DFT results

Formula & Space group & Case & lab value & Theory & Remark & Result \\
\hline
Rh4Zn2SnSi & P4/mmm & - & - & r2SCAN & - & absorptive part of the interband relative permittivity at 0.5 eV 30; absorptive part of the interband relative permittivity at 0.75 eV 18; absorptive part of the interband relative permittivity at 1 eV 18; absorptive part of the interband relative permittivity at 1.25 eV 18; absorptive part of the interband relative permittivity at 1.5 eV 16; absorptive part of the interband relative permittivity at 2 eV 15 \\
Rb3Ca2MgCl9 & P-3m1 & - & - & r2SCAN+rVV10 shifted to the HSE06 gap & - & direct absorption edge (α = 1 μm⁻¹) 6.87 eV; theoretical optical absorption onset relative to E$_g$ 0.36 eV; direct absorption edge (α = 10 μm⁻¹) 7.38 eV; direct absorption coefficient at 589 nm 0.00 per μm; maximum theoretical PV efficiency for a 0.5-micrometer-thick absorber (direct absorption only) 0.0 % \\
AuCu & P-6m2 & - & AuCu (P4/mmm): formation enthalpy -18 kJ/mol (at 320 K, by liquid tin solution calorimetry) & PBEsol & - & E$_{form}$ 0.03 eV per atom \\
PdCu4 & I4/m & +2.25% uniaxial strain along [001], other dimensions held & - & PBEsol & - & lowest ω$_{opt}$(Γ) (< 0 if imaginary) 143.3 cm-1 \\
Hf$_3$ZrO & Cm & - & - & r2SCAN & - & ρ 11.49 g/cc; formation energy ΔE$_{cp}$ relative to the most competing phases 59 meV/atom; atomisation energy per atom 6.67 eV per atom; DOS at E$_F$ 0.53 per eV per atom \\
film of a-Pr$_2$Zr$_2$O$_7$ on 4H-SiC & - & - & - & r2SCAN with hybrid band edges & a learned potential made the glass; this method failed a lab check: barrier for electrons; 4f levels left out & conduction-band offset (Pr$_2$Zr$_2$O$_7$ minus 4H-SiC) 0.337 eV \\
Mn$_6$Ni$_{16}$Si$_7$ G-phase & - & - & - & r2SCAN & - & ε$_1$ at 633 nm -1.9; imaginary relative permittivity (2nk) at 633 nm 23 \\
Mg$_3$Ir$_4$Al$_7$ & C2/m & - & - & r2SCAN & - & elastic stiffness constant C$_{11}$ 235 GPa; elastic stiffness constant C$_{12}$ 78.8 GPa; elastic stiffness constant C$_{13}$ 107 GPa; elastic stiffness constant C$_{22}$ 241 GPa; elastic stiffness constant C$_{23}$ 73.2 GPa; elastic stiffness constant C$_{33}$ 178 GPa \\
Al$_6$Ge$_5$ & R-3c & positive charge carriers (holes) & - & HSE06 with spin–orbit coupling & - & max. power factor/τ (Seebeck magnitude ≥ 100 μV/K, T = 300 K) 5.1 ×10¹⁰ W/(m K² s) \\
YMgInTe$_3$ & Cmcm & - & - & r2SCAN+rVV10 & elastically unstable & ρ 5.24 g/cc \\
Ga$_2$AlPAs$_2$ & Imm2 & - & - & r2SCAN & - & E$_{form}$ -0.54 eV per atom \\
Li$_3$Ba$_2$HgSb$_4$ & P-4m2 & Sb-121 Moessbauer spectrometry & - & r2SCAN+rVV10 & - & site-averaged isomer shift δ$_{IS}$ (rel. to InSb) 0.02 mm/s \\